Within r2SCAN, Pt$_2$ZrHfLa$_2$ in Ibam, #72 is found to have a magnitude of the Hf quadrupole coupling constant of 930 MHz, a position of the highest-frequency peak in the hafnium NQR spectrum of 199 MHz, a principal EFG component V$_{zz}$ at the Zr site of 5.61 ×10²¹ V/m², a Zr quadrupolar asymmetry parameter η$_Q$ of 0.14, a magnitude of the Zr quadrupole coupling constant of 23.9 MHz and a position of the highest-frequency peak in the zirconium NQR spectrum of 7.14 MHz. Bi$_5$Y$_6$Se in C2/m, #12 was studied in r2SCAN+rVV10, where its heat of formation equals -1.29 eV per atom. KYGeS4 in P2_1, #4 was studied in HSE06, where its calculated bandgap equals 3.45 eV. Measurements on it find a band gap of 3.15 eV. Within r2SCAN+rVV10, FeC$_4$PH$_{12}$Br$_4$ in F-43m, #216 is found to have a ΔE$_{hull}$ of 0.0 meV atom⁻¹, an E$_{coh}$ per atom of 3.73 eV per atom and a ρ$_{calc}$ of 2.36 g/cm3. Within PET-OMat-S+D3(BJ) (machine-learned potential), HfLaNO$_2$ in I2$_1$2$_1$2$_1$, #24 (at 2.5 GPa) is found to have a H − H(Pmma) of -128.0 meV atom⁻¹. H$_{O}$ in O$_{0.625}$Al$_{0.25}$Si$_{0.125}$ glass was studied in HSE06 (remark: this method missed its lab check; a learned potential made the glass; HSE06 spreads holes too much in silica), where its trap level σ over sites (vertical transition 0 → +1, energies from E$_v$) equals 0.21 eV. Within r2SCAN, Fe4Pt5Al in P4/mmm is found to have a heat of formation of -0.48 eV per atom. Within r2SCAN shifted to the HSE06 gap, RhCdKF$_6$ in Imma, #74 is found to have an a-axis refractive index at 589 nm of 1.55, an index of refraction for b-polarized light (589 nm) of 1.64 and a refractive index at 589 nm for light polarized along c of 1.55. Within r2SCAN, Al$_4$Cu$_2$Sc$_3$ in C2/m, #12 is found to have a spectral width of the hyperbolic regime of 0.00 eV and an interband ε$_2$ averaged over 800–2500 nm of 34. Within PBEsol, LiNbSe3 in R3c is found to have a maximum phonon frequency at Γ (simulation cell) of 323.0 cm^-1. Within r2SCAN, Y3PdAg2 in P4/mmm is found to have a ρ × λ (worst axis) of 14.1 ×10⁻¹⁶ Ω m². P$_{N}$ in yttrium cyanamide in R-3c, #167 was studied in r2SCAN with HSE06 band edges (remark: further charges may be stable), where its (0/2−) thermodynamic transition level above the valence band edge equals 4.57 eV, its (0/2−) thermodynamic transition level below the conduction band edge equals 0.65 eV, its (2−/4−) thermodynamic transition level above the valence band edge equals 5.03 eV and its (2−/4−) thermodynamic transition level below the conduction band edge equals 0.19 eV. Within PBEsol, GaNiAs in F-43m, #216 is found to have a lowest zone-centre optic mode frequency (negative when imaginary) of 171.6 cm^-1, an electron-phonon coupling parameter of 0.346 and a mean free path of electrons at room temperature of 8.560 nm. Within r2SCAN + spin-orbit coupling, holes in SnGe$_2$F$_6$ in C2/c, #15 is found to have a 300 K Seebeck coefficient when doped to 1e+18 carriers per cubic centimeter of 664 μV K⁻¹, a 300 K Seebeck coefficient when doped to 1e+19 carriers per cubic centimeter of 466 μV K⁻¹, a 300 K Seebeck coefficient when doped to 1e+20 carriers per cubic centimeter of 270 μV K⁻¹ and a 300 K Seebeck coefficient when doped to 1e+21 carriers per cubic centimeter of 93 μV K⁻¹. Holes in AgSbS in Pnma, #62 was studied in r2SCAN + spin-orbit coupling (remark: The undoped crystal's own electrons and holes change the coefficient by 10 μV/K or more up to 10¹⁸ per cm³ at 300 K, up to 10¹⁹ at 600 K and up to 10²⁰ at 900 K, and the second set's often at heavier doping and lower temperature too. Those values, of which some even have their sign reversed, hang on the gap, and on giving electrons and holes the same relaxation time. r2SCAN usually makes a gap too narrow), where its 900 K Seebeck coefficient when doped to 1e+18 carriers per cubic centimeter equals -58 μV K⁻¹, its 900 K Seebeck coefficient when doped to 1e+20 carriers per cubic centimeter equals 200 μV K⁻¹ and its 900 K Seebeck coefficient when doped to 1e+21 carriers per cubic centimeter equals 111 μV K⁻¹. Within WC, Ti$_2$LaBaO$_6$ in P4/mmm, #123 is found to have an average DOS within approximately ±0.2 eV of the Fermi level of 0.266 states/eV per atom. Within r2SCAN, Ag6CrF12 in R-3 (remark: may be too low, without LO-TO splitting) is found to have a maximum phonon frequency of 524 cm^-1. Within mBJ, eulytine-type bismuth orthogermanate (based on the r2SCAN crystal structure) is found to have a calculated bandgap of 4.95 eV. Measurements on it find a band gap of 4.1 eV (eulytite, 298 K, approximate). Within r2SCAN, Ti$_3$GeN$_2$ in P6$_3$/mmc, #194 (remark: metallic, and in good metals electrons carry most of the heat) is found to have a κ$_e$ (Wiedemann–Franz, 300 K) of 17 W m-1 K-1, a B/G of 1.69, a longitudinal sound velocity of 8.04 km/s, a v$_t$ of 4.62 km/s, a Debye velocity of 5.13 km/s, a Debye temperature (Θ$_D$) of 675 K and a κ$_L$,min of 1.9 W m-1 K-1. zirconium tungstate in Pmn2$_1$, #31 was studied in r2SCAN shifted to the HSE06 gap, where its long-wavelength refractive index equals 1.85, its high-frequency dielectric constant equals 3.42, its n(589 nm) equals 1.89, its Δn(λ → ∞) equals 0.021, its birefringence (λ = 589 nm) equals 0.021 and its Abbe number V$_d$ equals 30. Within r2SCAN with HSE06 band edges, Be vacancy in Be2PN3 in Cmc21 is found to have a number of unpaired spins in charge state -1 of 1 and a number of unpaired spins in charge state -2 of 0.00. C$_{11}$H$_8$BrN$_3$O in P-1, #2 (at 2 GPa) was studied in RS-DDH, where its calculated bandgap equals 4.05 eV. FeNdSi in P4/nmm, #129 was studied in r2SCAN (remark: 4f moments left out), where its magnetic moment per atom equals 0.00 μB/atom. Measurements on it find a saturation moment per atom of 0.467 μB (PbFCl type). Within RPA+ on r2SCAN's orbitals, aluminum hopping between interstitial positions in α-quartz silicon(IV) oxide (triply positive) (remark: this method missed its lab check) is found to have a migration energy along the [0 0 1] direction of 0.17 eV.